Computed values

Q: What does DFT-r2SCAN give for Cu3Pt2Pd2 (space group C2/m, #12)?
A: The energy above hull is 35 meV/atom, the cohesive energy is 4.57 eV/atom, the states at Fermi level is 0.82 per eV per atom, the unenhanced Sommerfeld coefficient is 13.58 mJ/(mol K²), the density is 13.8 g/cm³ and the formation energy with spin-orbit coupling is -0.104 eV/atom.

Q: What does r²SCAN+rVV10 give for antiperovskite SnBa3O?
A: The energy above hull is 0.0 meV/atom, the cohesive energy is 4.27 eV/atom, the states at Fermi level is 0.02 per eV per atom, the unenhanced Sommerfeld coefficient is 0.25 mJ/(mol K²), the density is 5.65 g/cm³ and the formation energy with spin-orbit coupling is -1.676 eV/atom.

Task: estimate the DFT-r2SCAN result for CeCo4B4-type Rh4DyB4.
Answer: isochoric heat capacity (50 K) 44.1 J/(mol K), isochoric heat capacity (100 K) 96.3 J/(mol K), isochoric heat capacity (200 K) 156.6 J/(mol K), isochoric heat capacity (298 K) 185.4 J/(mol K), isochoric heat capacity (600 K) 212.4 J/(mol K) and isochoric heat capacity (1000 K) 220.5 J/(mol K)

Task: estimate the PBEsol+DMFT result for V2ZrNbSe8 (space group P2/m, #10) (pressurized to 1 GPa).
Answer: electronic heat capacity coefficient γ 41.20 mJ/(mol K²)

Task: estimate the DFT-r2SCAN result for Ga2CuPtLa (space group P4/nmm, #129).
Answer: energy above hull 13 meV/atom, cohesive energy 4.63 eV/atom, states at Fermi level 0.63 per eV per atom, unenhanced Sommerfeld coefficient 7.40 mJ/(mol K²), density 9.36 g/cm³ and formation energy with spin-orbit coupling -0.792 eV/atom

Q: What does DFT-r2SCAN give for AcPtAl2Ge (space group I4mm)?
A: The energy above hull is 0.0 meV/atom, the cohesive energy is 5.04 eV/atom, the states at Fermi level is 0.26 per eV per atom, the unenhanced Sommerfeld coefficient is 3.05 mJ/(mol K²), the density is 8.68 g/cm³ and the formation energy with spin-orbit coupling is -0.983 eV/atom.

Task: estimate the DFT-r2SCAN result for Zn6Ca12Sr (space group Im-3, #204).
Answer: energy above hull 54 meV/atom, cohesive energy 1.98 eV/atom, states at Fermi level 0.76 per eV per atom, unenhanced Sommerfeld coefficient 34.2 mJ/(mol K²) and density 2.49 g/cm³

Task: estimate the DFT-r2SCAN result for distrontium rhodate (Sr2RhO4) (space group I41/acd, #142).
Answer: energy above hull 0.0 meV/atom, cohesive energy 5.13 eV/atom, states at Fermi level 0.37 per eV per atom, unenhanced Sommerfeld coefficient 6.16 mJ/(mol K²) and density 5.93 g/cm³
Measurements on it find a Sommerfeld coefficient of 17.71 mJ/(mol K²) (from 1.5 to 7 K, from the heat capacity, on a single crystal).

Task: estimate the DFT-r2SCAN result for InSr2 (space group Cmcm, #63).
Answer: energy above hull 87 meV/atom, cohesive energy 2.34 eV/atom, states at Fermi level 0.54 per eV per atom, unenhanced Sommerfeld coefficient 3.81 mJ/(mol K²) and density 3.98 g/cm³

Q: What does DFT-r2SCAN give for PtScP (space group Pnma, #62)?
A: The isochoric heat capacity (50 K) is 20.1 J/(mol K), the isochoric heat capacity (100 K) is 40.5 J/(mol K), the isochoric heat capacity (200 K) is 61.2 J/(mol K), the isochoric heat capacity (298 K) is 68.1 J/(mol K), the isochoric heat capacity (600 K) is 72.9 J/(mol K) and the isochoric heat capacity (1000 K) is 74.1 J/(mol K).

Task: estimate the a learned potential, harmonic, at constant volume, without any electrons' part, on a structure that the potential relaxed and DFT didn't result for Pd3CoMoP5 (space group P21, #4).
Answer: harmonic heat capacity at 298 K by a learned potential 217 J/(mol K)

Q: What does PBEsol+DMFT give for Co3PdNi2 (space group P4/mmm)?
A: The electronic heat capacity coefficient γ is 190.02 mJ/(mol K²).

Q: What does DFT-r2SCAN give for HfTa3Cr8 (space group P3m1)?
A: The energy above hull is 78 meV/atom, the cohesive energy is 4.77 eV/atom, the states at Fermi level is 0.64 per eV per atom, the unenhanced Sommerfeld coefficient is 18.1 mJ/(mol K²), the density is 11.32 g/cm³ and the formation energy with spin-orbit coupling is 0.071 eV/atom.

Q: What does DFT-r2SCAN give for Y5La2 (space group C2/c, #15)?
A: The energy above hull is 22 meV/atom, the cohesive energy is 4.04 eV/atom, the states at Fermi level is 1.02 per eV per atom, the unenhanced Sommerfeld coefficient is 16.80 mJ/(mol K²) and the density is 4.87 g/cm³.

Q: What does DFT-r2SCAN give for MgPd12Ga3 (space group P4/mmm)?
A: The energy above hull is 51 meV/atom, the cohesive energy is 4.16 eV/atom, the states at Fermi level is 0.85 per eV per atom, the unenhanced Sommerfeld coefficient is 32.2 mJ/(mol K²) and the density is 10.6 g/cm³.

Task: estimate the DFT-r2SCAN result for Ca2NbWN5 (space group Cmc21).
Answer: isochoric heat capacity (50 K) 26.1 J/(mol K), isochoric heat capacity (100 K) 71.1 J/(mol K), isochoric heat capacity (200 K) 134.1 J/(mol K), isochoric heat capacity (298 K) 168.3 J/(mol K), isochoric heat capacity (600 K) 206.1 J/(mol K) and isochoric heat capacity (1000 K) 216.9 J/(mol K)